First-principles data

When Cu2CdSiS4 (space group Pmn21, No. 31) is calculated with r2SCAN, the elastic constant C11 is 125 GPa, the elastic constant C12 is 62.7 GPa, the elastic constant C13 is 54.6 GPa, the elastic constant C22 is 116 GPa, the elastic constant C23 is 49.3 GPa and the elastic constant C33 is 151 GPa.

When Bi2PdO4 (space group P4/ncc, No. 130) is calculated with r2SCAN + spin-orbit coupling (remark: The undoped crystal's own electrons and holes change the coefficient by 10 μV/K or more up to 10¹⁹ per cm³ at 300 K, up to 10²⁰ at 600 K and up to 10²⁰ at 900 K, and the second set's often at heavier doping and lower temperature too. Those values hang on the gap, and on giving electrons and holes the same relaxation time. r2SCAN usually makes a gap too narrow. HSE06 gives these bands a gap of 1.43 eV), the undoped electrical conductivity over relaxation time at 300 K is 0.066 ×10¹⁸ per Ω m s, the undoped electrical conductivity over relaxation time at 600 K is 1.4 ×10¹⁸ per Ω m s and the undoped electrical conductivity over relaxation time at 900 K is 4.7 ×10¹⁸ per Ω m s.

When Cu5Zn4 (space group I4/mmm, No. 139) is calculated with r2SCAN, the average QTAIM atomic volume of Cu is 12.4 Å³ and the average QTAIM atomic volume of Zn is 12.2 Å³.

When Sr2TiWO6 (space group P-1, No. 2) is calculated with r2SCAN+U, the formation energy relative to the convex hull is 45 meV per atom and the crystal density is 6.73 g/cm³.

We ran HISS+SOC on a 2D sheet of HfPt4S4Se6 (space group Cm, No. 8) (1 layer) and found that its surface ionization potential (IP) is 6.07 eV.

When a Li vacancy in Li5TaO5 (space group C2/m, No. 12) (site 2a at 0 0 0) is calculated with r2SCAN with HSE06 band edges, the emission FWHM at 300 K for electron capture in charge state 0 is 0.78 eV.

We ran r2SCAN+D4 on EuIrGe3 (space group I4mm, No. 107) and found that its spin magnetic moment μS on the europium atom is 6.75 μ_B.

When Sc2OsRh (space group Fm-3m, No. 225) is calculated with r2SCAN, the ratio of absorption cross-section to particle volume for a small sphere suspended in water at wavelengths of 400 to 700 nm is 18 μm²/μm³ and the ratio of absorption cross-section to particle volume for a small sphere suspended in water at wavelengths of 700 to 1350 nm is 6.4 μm²/μm³.

When M'-yttrium tantalate is calculated with HSEsol, the calculated bandgap energy is 5.69 eV. Experimentally, it has an optical gap of 5.1 eV (at an unstated temperature, from absorption and luminescence, on a powder).

We ran BSE on r2SCAN on phosphorus oxynitride (space group Cc, No. 9) and found that its N K-edge linear dichroism is 2.77 Mb and its BSE core-exciton binding energy of the first N K-edge peak is 1.2 eV.

When Ti5Ge3O (space group P63/mcm, No. 193) is calculated with r2SCAN, the shortest Ti–O bond length is 2.19 Å, the nearest-neighbour Ti–Ti distance is 2.61 Å and the shortest Ti–Ge bond length is 2.63 Å.

We ran r2SCAN on Y2AuO2 (space group I4/mmm) and found that its formation enthalpy is -2.86 eV per atom.

When Ag3Cu3P2S8 (space group P1, No. 1) is calculated with r2SCAN, the Frohlich mass (hole) is 0.88 mₑ and the electron Fröhlich mass is 0.25 mₑ.

When YCuTe2 (space group P-3m1) is calculated with TASK, the calculated direct gap Eg,dir is 1.176 eV.

We ran r2SCAN on Sc3AuN (space group R-3c, No. 167) and found that its formation enthalpy is -1.33 eV per atom.

When VWGe4 (space group C2/m, No. 12) (-0.8% biaxial strain in the (100) plane) is calculated with PET-MAD-S 1.6 (machine-learned potential), the V/N is 14.5 A^3/atom.

We ran HSE06 on Sr2CaRuO6 (space group I4/m, No. 87) (-2.4% biaxial strain in the (001) plane, other dimensions held) and found that its magnetization M is 0.20 μB/atom.

We ran r2SCAN on FrIrO3 (space group P63/mmc, No. 194) and found that its calculated band gap with SOC is 0.00 eV.

When ordered Cd0.5Hg0.5S (space group P-4m2, No. 115) is calculated with PBEsol (remark: without LO-TO splitting), the ω_max(Γ) is 280 cm⁻¹.

When NbV2W (space group Fm-3m, No. 225) is calculated with r2SCAN, the density of states at the Fermi energy including spin-orbit interaction is 1.29 per eV per atom and the cohesive energy with SOC is 5.81 eV per atom.

We ran r2SCAN on Ca6RuO8 (space group Fm-3m, No. 225) and found that its EFG Vzz (Ca) is 3.09 ×10²¹ V/m², its (Vxx − Vyy)/Vzz at the Ca site is 0.47, its unsigned quadrupole coupling constant (QCC) of Ca is 3.04 MHz, its highest Ca NQR frequency is 0.637 MHz, its EFG Vzz (Ru) is 17.1 ×10²¹ V/m² and its (Vxx − Vyy)/Vzz at the Ru site is 0.00.

We ran r2SCAN+rVV10 on monoclinic MoTe2(001) deposited on orthorhombic Cu2CdSiSe4(110) and found that its shortest interatomic distance across the interface is 3.02 Å and its interfacial dipole shift is -0.22 eV.

We ran r2SCAN+rVV10 on K6OI2Cl2 (space group C2/m, No. 12) and found that its conduction-band effective mass along b is 0.46 mₑ, its electron effective mass along a direction 4° from [100] is 0.53 mₑ and its me* (4° from c*) is 0.61 mₑ.

We ran r2SCAN + spin-orbit coupling on hole transport in SrCa5S6 (space group C2/m, No. 12) and found that its Seebeck coefficient α for a doping density of 1e+18/cm³ at 600 K is 647 uV/K, its Seebeck coefficient α for a doping density of 1e+19/cm³ at 600 K is 450 uV/K, its Seebeck coefficient α for a doping density of 1e+20/cm³ at 600 K is 261 uV/K and its Seebeck coefficient α for a doping density of 1e+21/cm³ at 600 K is 110 uV/K.

We ran r2SCAN on Ni2MnGa (space group I4/mmm) and found that its incompressibility is 166 GPa. In experiments on Ni2MnGa (L2_1, Fm-3m), the bulk modulus is 146 GPa.

We ran r2SCAN on Sc3MgN (space group Cm) and found that its magnetization M is 0.00 μB/atom.

When marcasite-type iron diselenide is calculated with r2SCAN, the calculated direct gap Eg,dir is 1.317 eV.

We ran r2SCAN+rVV10 on C3H8S2 (space group P21/c, No. 14) and found that its formation energy relative to the convex hull is 65 meV per atom, its E_coh is 3.82 eV per atom and its crystal density is 1.37 g/cm³.

We ran HSE06 on BaSr2CdO4 (space group Cmcm) and found that its calculated smallest direct gap is 3.64 eV and its calculated band gap with SOC is 3.64 eV.

When Ho3Ir3Ga8 (space group Immm, No. 71) is calculated with r2SCAN, the reflectance at 450 nm is 48 %, the reflectance at 550 nm is 51 %, the reflectance at 633 nm is 49 % and the reflectance at 650 nm is 49 %.

When AgZn2F6 (space group P42/mnm, No. 136) is calculated with r2SCAN shifted to the HSE06 gap, the refractive index in the long-wavelength limit is 1.71, the ion-clamped dielectric constant is 2.92, the real part of the complex refractive index at 589 nm is 1.82, the zero-frequency electronic birefringence Δn(0) is 0.099, the optical birefringence at 589 nm is 0.173 and the photon energy hν at the 1 per micron onset of direct absorption is 2.57 eV.

We ran r2SCAN on Cu3GeSe3S (space group Cm, No. 8) and found that its elastic constant C44 is 39.7 GPa, its elastic constant C55 is 39.8 GPa, its elastic constant C66 is 16.7 GPa, its elastic constant C15 is -0.7 GPa, its elastic constant C25 is 0.5 GPa and its elastic constant C35 is -0.3 GPa.